Calculations on Mn2AlB2 MAB phase in Cmmm, No. 65 (uniaxially strained by +1% along [100]) with PBEsol+DMFT yield an electronic specific-heat coefficient γ of 18.985 mJ/(mol K²). With PBEsol+DMFT, we obtain for Nb2MoCo in P4/mmm (+1.2% uniaxial strain along [001]) an electronic specific-heat coefficient γ of 14.936 mJ/(mol K²). With PBEsol+DMFT, we obtain for Al1 Ni4 W1 in F-43m, No. 216 an electronic specific-heat coefficient γ of 22.044 mJ/(mol K²). With PBEsol+DMFT, we obtain for S4 V1 Zr1 in P2/m, No. 10 an electronic specific-heat coefficient γ of 23.052 mJ/(mol K²). With PBEsol+DMFT, we obtain for Ag2 I6 Rh1 in R-3, No. 148 an electronic specific-heat coefficient γ of 31.761 mJ/(mol K²). With PBEsol+DMFT, we obtain for Mo2 Pt1 Rh1 in Pmmm, No. 47 an electronic specific-heat coefficient γ of 7.812 mJ/(mol K²). Calculations on Fe3 Mn2 Pd1 in C2/m, No. 12 with PBEsol+DMFT yield an electronic specific-heat coefficient γ of 70.80 mJ/(mol K²). Calculations on Pd1 Ru3 Si3 Zr2 in Amm2, No. 38 with PBEsol+DMFT yield an electronic specific-heat coefficient γ of 17.613 mJ/(mol K²). Calculations on Al1 Ni1 Sc2 in P4/mmm, No. 123 with PBEsol+DMFT yield an electronic specific-heat coefficient γ of 6.956 mJ/(mol K²). Calculations on Ta5Mn4Co in P4/mmm with PBEsol+DMFT yield an electronic specific-heat coefficient γ of 32.59 mJ/(mol K²). Calculations on As6 Mo1 Ta1 W4 in P3m1, No. 156 with PBEsol+DMFT yield an electronic specific-heat coefficient γ of 30.61 mJ/(mol K²). Calculations on a (0001)-oriented surface of Pd3 S2 in R32, No. 155 (slab thickness = 10.3 Å) with PBEsol+DMFT yield an electronic specific-heat coefficient γ of 4.990 mJ/(mol K²). With PBEsol+DMFT, we obtain for C6 Si3 Ta2 Ti1 in P3m1, No. 156 an electronic specific-heat coefficient γ of 14.80 mJ/(mol K²). With PBEsol+DMFT, we obtain for Al1 Nb1 Rh2 in P4/mmm, No. 123 an electronic specific-heat coefficient γ of 5.560 mJ/(mol K²). With PBEsol+DMFT, we obtain for Ag3 Co1 Cu2 in C2/m, No. 12 an electronic specific-heat coefficient γ of 74.64 mJ/(mol K²). Calculations on a (0001)-oriented surface of Al3 Co1 in P63/mmc, No. 194 (slab thickness = 3.7 Å) with PBEsol+DMFT yield an electronic specific-heat coefficient γ of 13.112 mJ/(mol K²). With PBEsol+DMFT, we obtain for Fe4IrAl5 in P4/mmm an electronic specific-heat coefficient γ of 45.72 mJ/(mol K²). Calculations on N1 Ta1 Ti3 in Pm-3m, No. 221 (keeping the Hf3TaN lattice) with PBEsol+DMFT yield an electronic specific-heat coefficient γ of 9.065 mJ/(mol K²). With PBEsol+DMFT, we obtain for Li1 Mn1 Ru2 in R-3m, No. 166 an electronic specific-heat coefficient γ of 24.320 mJ/(mol K²). With PBEsol+DMFT, we obtain for a film, in (100) orientation, of Mn1 N1 Si1 Y1 (≈7-Å-thick layer with the outermost Mn substituted by Fe, indices in the ordered crystal's lattice basis) an electronic specific-heat coefficient γ of 22.580 mJ/(mol K²). With PBEsol+DMFT, we obtain for Sr2RhAuN in P4/mmm an electronic specific-heat coefficient γ of 4.245 mJ/(mol K²). With PBEsol+DMFT, we obtain for a (110)-oriented surface of Al1 Fe1 Ru1 Ti1 in F-43m, No. 216 (slab thickness = 6.3 Å) an electronic specific-heat coefficient γ of 21.416 mJ/(mol K²). Calculations on Nb1 P1 in R3m, No. 160 with PBEsol+DMFT yield an electronic specific-heat coefficient γ of 4.224 mJ/(mol K²). In experiments on Nb1 P1 (I41md), the Sommerfeld coefficient is 0.15 mJ/(mol K²) (below 10 K, from the heat capacity, on a single crystal). Calculations on the (010) surface of Y2CoSi2 in C2/m (4.1 Å film) with PBEsol+DMFT yield an electronic specific-heat coefficient γ of 16.485 mJ/(mol K²).